The electron affinity of the iridium atom is 1.56 eV.

For thallium, the electron affinity is 0.32 eV.

The electron affinity of manganese is not positive, as its atom forms no stable anion.

In the gas phase, scandium has an electron affinity of 0.18 eV as a free atom.

The electron affinity of the thorium atom is 0.61 eV.

The electron affinity of xenon is not positive, as its atom forms no stable anion.